Computed values

FeIn(BO3)2 (space group R-3, no. 148), at a temperature of 300 K by r2SCAN+U → frequency ω at which the normalized cumulative κ_L of 100 nm grains reaches 50% 114 cm-1, frequency ω at which the normalized cumulative κ_L of 100 nm grains reaches 90% 270 cm-1
Ti2O3(0001) [R-3c] grown on CdSe(111)A [F-43m] by r2SCAN+rVV10 → d_min (film–substrate) 2.57 angstrom, interface dipole -0.191 eV
Sr2TeS (space group R-3m, no. 166), holes by r2SCAN with spin–orbit coupling → Seebeck coefficient at 900 K and a carrier concentration of 1e+18 cm⁻³ 595 μV K⁻¹, Seebeck coefficient at 900 K and a carrier concentration of 1e+19 cm⁻³ 399 μV K⁻¹, Seebeck coefficient at 900 K and a carrier concentration of 1e+20 cm⁻³ 217 μV K⁻¹, Seebeck coefficient at 900 K and a carrier concentration of 1e+21 cm⁻³ 98 μV K⁻¹
Y2In2GaN5 (space group R-3m, no. 166) by DFT (r2SCAN) → atomic volume 12.7 Å³/atom
C8H8Br4 (space group P21/c, no. 14), pressurized to 2 GPa by r2SCAN+D3(BJ) → lattice parameter a 6.316 angstrom, unit-cell parameter b 11.94 angstrom, lattice constant c 7.786 angstrom, D_calc 3.003 g/cm³, mean NN distance 1.298 angstrom, minimum first-shell coordination distance d_min of C 1.086 angstrom; vs measured: C8H8Br4 (P21/c): a = 6.603 Å (173 K, X-ray diffraction, on the paper's own axes)
BaZnBe2(BO3)2F2 (space group P-3, no. 147) by HSE06, of the electrons alone, at long wavelengths → double refraction 0.059, refr. index 1.672
amorphous Ta28.57O71.43, Ti_i center by hybrid DFT (HSE06) (remark: this method failed its lab check; a learned potential made the glass) → CTL standard deviation across sites, (+4/+3), relative to E_VBM 0.48 eV, CTL standard deviation across sites, (+3/+2), relative to E_VBM 0.15 eV, CTL standard deviation across sites, (+2/+1), relative to E_VBM 0.20 eV, CTL standard deviation across sites, (+1/0), relative to E_VBM 0.31 eV, CTL standard deviation across sites, (+3/+1), relative to E_VBM 0.12 eV
BaTe (space group P63/mmc, no. 194), Na_Ba center by r2SCAN+rVV10 with HSE06 band edges (remark: further charges may be stable) → number of singly occupied orbitals in the 0 charge state 1, number of singly occupied orbitals in the -1 charge state 0.00